DFT results

formula, symmetry, case, functional, remark, result, measured
wurtzite ZnTe, P63mc, "Fe substituting for Zn, 1 in 18", GGA-PBEsol, -, ΔE_sub 1.72 eV, -
CsCuC2, P42/mmc, -, r²SCAN, -, electron density-of-states effective mass 0.46 m_e; electron effective density of states (Nc) at room temperature 7.9e+18 per cm³; energy difference between the first and second conduction bands 0.25 eV; hole mass 1.3 m_e; valence band DOS mass 2.1 m_e; effective valence band density of states (300 K) 7.8e+19 per cm³, -
Ba2P, I4/mmm, -, HSE, -, elastic stiffness coefficient c33 78.94 GPa; elastic stiffness coefficient c44 11.61 GPa; Hill-averaged Poisson ratio 0.247; polycrystalline P-wave velocity 3.225 km s⁻¹; polycrystalline shear wave velocity 1.870 km s⁻¹; Debye temperature (elastic) 187.1 K, -
Fe5Co2, P-1, -, r²SCAN, -, ⟨q_Bader⟩(Fe) 0.07 e; ⟨q_Bader⟩(Co) -0.16 e, -
LiCa6Ni3O12, R-3, -, r²SCAN, -, magnetization M 0.00 μB per atom, -
Ba2ScHO3, I4mm, for T = 600 K, r²SCAN, -, median phonon mean free path for heat conduction 26 nm; median speed of heat-carrying phonons 2.7 km s⁻¹; median τph (heat carriers) 9.3 ps, -
Ag3ZnGa12, P4/mmm, -, r²SCAN, -, Drude plasma frequency 9.16 eV; RMS Fermi velocity 12.4 ×10⁵ m/s; electrical resistivity times electron MFP 7.61 ×10⁻¹⁶ Ω m²; smallest principal plasma frequency 8.70 eV; largest principal plasma frequency 9.38 eV; ρλ along the most favorable axis 7.23 ×10⁻¹⁶ Ω m², -
MgRh4Al3, I41/amd, -, PET-MAD-S 1.6 (machine-learned potential), -, average volume per atom 13.5 Å^3/atom, -
InGaAsP, R3m, -, AFQMC on cohesion (with the RPA's size correction), -, atomisation energy per atom calculated with AFQMC 3.348 eV/atom; correlation fraction of the cohesive energy (E_coh^corr/E_coh) 49 %, -
SrCaTe2, R-3m, holes, HSE06 with spin–orbit coupling, -, largest ratio of power factor to scattering time at room temperature 5.2 ×10¹⁰ W/(m K² s); largest ratio of power factor to scattering time at 600 K 14 ×10¹⁰ W/(m K² s); largest ratio of power factor to scattering time at 900 K 24 ×10¹⁰ W/(m K² s), -
C26H38N4O8P2, P-1, -, r2SCAN+rVV10, -, principal component of the electric field gradient at the phosphorus site 4.32 ×10²¹ V/m²; EFG asymmetry parameter η at the P site 0.41, -
(100)-oriented BiSc(PO4)2 surface, I-4m2, -, r²SCAN, -, surface energy γ 0.48 J m-2, -
ErBi2O4Cl, P4/mmm, "Er_Bi, under the most favorable growth conditions for the defect", r2SCAN with HSE06 band edges, further charges may be stable, defect formation energy at the valence band maximum (q = 0) 0.42 eV, -
Nb3Te4, P63/m, "Mo_Nb, on 1 of 12 sublattice sites", GGA-PBEsol, -, "near-Fermi-level density of states (DOS, window half-width ≈ 0.4 eV) 0.411 states/eV per atom", -
In2Ga4O9, P-3c1, for T = 600 K, r²SCAN, -, 50% thermal conductivity accumulation frequency 71 cm⁻¹; 90% thermal conductivity accumulation frequency 188 cm⁻¹, -
YIn deposited on c-BN(110), -, -, r2SCAN with HSE06 band edges, this method failed its lab check, ΦBn 2.64 eV; ΦBp 3.14 eV, -
bixbyite holmium oxide, -, for T = 300 K, r²SCAN, -, lattice thermal conductivity (kL) 13 W m-1 K-1; isotope-pure lattice thermal conductivity (LTC) 14 W m-1 K-1; lattice thermal conductivity κL for 100 nm grains 6.2 W m-1 K-1; thermal diffusivity of the lattice 5.8 mm²/s; isochoric heat capacity Cv 2.31 MJ/(m³ K); anharmonic phonon linewidth as a percentage of phonon frequency (weighted by heat capacity) 1.3, -
Ca4As2O(001) on BeS(110), -, -, r2SCAN+rVV10 with HSE06 band edges, -, valence-band offset (Ca4As2O minus BeS) 2.00 eV; conduction-band offset (Ca4As2O minus BeS) -0.218 eV, -
Ca2BiTaO6, Fm-3m, -, HSE, -, theoretical direct band gap 2.931 eV; orientationally averaged effective hole mass (harmonic average) 0.338 m_e, -
CaLa2FeO6, C2/m, -, r2SCAN+U, -, avg. spin mag. moment per Fe (own + induced) 4 Bohr magnetons, -
MgCdSSe, P3m1, under 4 GPa pressure, r²SCAN, -, "lowest optical phonon frequency at Γ (imaginary shown as negative) 48.47 cm⁻¹; κl,avg (300 K) 6.564 W m-1 K-1; κL perpendicular to c at room temperature 7.414 W m-1 K-1; c-axis component of the lattice thermal conductivity tensor at room temperature 4.863 W m-1 K-1; average κL at room temperature (isotopically pure) 6.717 W m-1 K-1", -
tetradymite-type Bi2Te2Se, R-3m, -, r2SCAN+rVV10, -, principal component of the electric field gradient at the bismuth site 1.09 ×10²¹ V/m²; EFG asymmetry parameter η at the Bi site 0.00; magnitude of CQ(Bi) 11.1 MHz; highest-frequency Bi NQR line 1.85 MHz; principal component of the electric field gradient at the tellurium site -2.21 ×10²¹ V/m²; EFG asymmetry parameter η at the Te site 0.00, -
Ba2MgAlTe5, Cmc21, -, r2SCAN+rVV10, -, DOS(EF) (with SOC) 0.44 per eV per atom, -
BaPdPtBi2, P21/m, -, r2SCAN+rVV10, -, unscreened intraband plasma energy 3.89 eV; unscreened plasma energy (minimum over polarisation directions) 2.29 eV; ħω of the lowest plasmon 11.09 eV; −ε′/ε″ (633 nm) 0.12; opaque-surface solar absorptance α_sol 44 %; daylight transmission at 10 nm thickness 42 %, -
ScSnNbO6, P42nm, -, r²SCAN, -, convex hull distance ΔE_hull 47 meV/atom; cohesive energy per atom 6.23 eV/atom; ρ 5.44 g/cm³; ΔHf (incl. SOC) -2.813 eV/atom, -
LiAuZn2Ge, I4mm, -, PET-OMat-S (machine-learned potential), without LO-TO splitting, top zone-centre optical mode 217 cm⁻¹, -
Sr2ScO3F, P4/nmm, -, HSE, -, theoretical band gap 5.22 eV, "Sr2ScO3F (K2MgF4-type layered perovskite, I4/mmm): band gap = 5.38 eV (powder, diffuse reflectance spectroscopy)"
C14H16N2O6Zn, P21/c, -, r2SCAN+rVV10, -, average QTAIM atomic volume of N 13.5 Å³; average QTAIM atomic volume of H 5.0 Å³; average QTAIM atomic volume of Zn 8.9 Å³; average QTAIM atomic volume of C 9.3 Å³; average QTAIM atomic volume of O 16.3 Å³, -
Li5TaO5, C2/c, electrons, r2SCAN with spin–orbit coupling, -, largest ratio of power factor to scattering time at room temperature 3.6 ×10¹⁰ W/(m K² s); largest ratio of power factor to scattering time at 600 K 9.7 ×10¹⁰ W/(m K² s); largest ratio of power factor to scattering time at 900 K 17 ×10¹⁰ W/(m K² s), -
Li2ZrTeO6, R3, -, "HSE06, of the electrons alone, at long wavelengths", -, birefringence magnitude 0.036; n 1.936, -
Ba2Pt4Sn3As, P-4m2, -, r²SCAN, -, unscreened intraband plasma energy 3.95 eV; unscreened plasma energy (minimum over polarisation directions) 1.98 eV; ħω of the lowest plasmon 11.80 eV; −ε′/ε″ (633 nm) 0.65; opaque-surface solar absorptance α_sol 40 %; daylight transmission at 10 nm thickness 39 %, -
MgCd4Te5, R3m, under uniaxial strain of +2.25% in the [1-100] direction, r2SCAN+rVV10, -, average volume per atom 34.6 Å^3/atom, -